Computed values

Formula; Space group; System; Method; Remark; Computed bandgap energy [eV]; observed
BaP; Immm, #71; -; PBEsol; -; 0.31; -
C18H14FNO3S; P-1, #2; -; HSE06; -; 4.21; -
PbSrLi2P2; P-3m1, #164; -; HSE06; -; 0.59; -
CuSnS2O8; P-1, #2; -; HSE06; -; 3.89; -
ZrSnSe2Te2; P-3m1; on the lattice of ZrPtSe2Te2; rev-vdW-DF2; -; 0.00; -
Cd2KCsAs2; P3m1, #156; on the lattice of CsKPb2As2; HSEsol; -; 0.00; -
InHg2CuSe4; I-42m, #121; -; HSE06; -; 0.29; -
AgAuAl2O4; P-6m2; +3% uniaxial strain along [0001]; HSE06; -; 1.30; -
zinc metavanadate (ZnV2O6); C2, #5; -; PBEsol; doubtful: this method may have relaxed the cell to another structure than the given one; 2.51; optical gap 2.09 eV (from a Tauc plot for an indirect gap, at an unstated temperature, by diffuse reflectance, on a powder)
In4P3Sb; Pmm2, #25; -; SCAN; doubtful: the gap is so narrow that the bands may be crossed or inverted; 0.08; -
Ni6Sr3As4P2; Immm, #71; -; HSE06; -; 0.00; -
In2Ba3O6; I4/mmm, #139; -1% uniaxial strain along [110]; r²SCAN; -; 1.37; unstrained In2Ba3O6 (tetragonal, I4/mmm): band gap 2.8 eV (powder)